DFT results

Calculations on the Sc-Ga compound Sc₃Ga (space group Pm-3m, cubic) with mBEEF yield a calculated band gap of 0.00 eV.
With HSE06, we obtain for BaGa4Se7 (space group Pmn21) a calculated band gap of 2.70 eV. As measured, BaGa4Se7 (phase not stated) has a band gap of 2.73 eV (direct).
Calculations on a (010) film of GaAl2N3 (about 14 Å thick ({110} on the underlying cubic axes), with B for the outermost Al) with HSEsol yield a calculated band gap of 3.15 eV.
With HSE06, we obtain for Cu2SnSeS2 (space group Cmc21) a calculated band gap of 0.81 eV.
Calculations on BaSrMg₄Cu₂In₂ (space group P4mm, tetragonal) (superlattice with 1/1 periodicity) with HSE06 yield a calculated band gap of 0.00 eV.
Calculations on Np2ZrS6 (space group C2/m) with r2SCAN+rVV10 yield a calculated band gap of 0.99 eV.
Calculations on the Rh-Pb compound RhPb (space group P6/mmm, hexagonal) with r2SCAN+rVV10 yield a calculated band gap of 0.00 eV.
With HSE06, we obtain for SrCaPb2Br8 (space group P2/m) a calculated band gap of 3.98 eV.
Calculations on TlNbOBr₄ (space group C2, monoclinic) (+1.8% shear, axes [010] and [100]) with HSE06 yield a calculated band gap of 1.78 eV.
With HSE06, we obtain for Rb₂NbO₃F (space group I4mm, tetragonal) a calculated band gap of 2.98 eV.
With HSE06, we obtain for the Hf-Au-Zn compound HfAuZn₄ (space group F-43m, cubic) a calculated band gap of 0.00 eV.
With HSE06, we obtain for Ca2HfWO6 (space group P21/c) a calculated band gap of 1.48 eV.
With HSE06, we obtain for Cs₂NaBiCl₆ (cesium sodium bismuth chloride) (space group R-3, rhombohedral) a calculated band gap of 4.70 eV. Experimentally, Cs2NaBiCl6 (Fm-3m) has an optical gap of 3.42 eV (UV-vis absorption).
With HSE06, we obtain for the Ti-Co-Ni-Zn compound TiCoNiZn (space group F-43m, cubic) a calculated band gap of 0.00 eV.
With PBEsol+DMFT, we obtain for FeAl6Ge2 (space group P-62m) a calculated band gap of 0.00 eV.
Calculations on La3Al2RhO9 (space group P-3m1) with HSE06 yield a calculated band gap of 3.52 eV.
With HSE06, we obtain for In₅As₃Se₃ (space group Pmm2, orthorhombic) a calculated band gap of 0.87 eV.
With HSE06, we obtain for Mg₂ZnTe₃ (magnesium zinc telluride) (space group Cc, monoclinic) a calculated band gap of 2.93 eV.
With HISS, we obtain for Zr₂N₂Se (space group P6₃/mmc, hexagonal) (+1% biaxial strain parallel to (0001)) a calculated band gap of 1.57 eV.
With HISS, we obtain for L12 Pt₃In (+1.6% biaxial strain parallel to (111), zero out-of-plane strain) a calculated band gap of 0.00 eV. As measured, unstrained Pt3In (Cu3Au type, Pm-3m) has a band gap of 0 eV (a metal, no gap).
Calculations on K₅LiBr₆ (potassium lithium bromide) (space group C2/m, monoclinic) with HSE06 yield a calculated band gap of 5.58 eV.
Calculations on C₁₈H₁₃NO₄ (space group P-1, triclinic) with HSE06 yield a calculated band gap of 3.65 eV.
With mBEEF, we obtain for Pd (space group Fm-3m) (+1.6% biaxial strain in the (110) plane) a calculated band gap of 0.00 eV. In experiments on unstrained Pd (Fm-3m), the band gap is 0 eV (a metal, no gap).
With r2SCAN, we obtain for SrRhGa4 (space group Cmcm) a calculated band gap of 0.00 eV.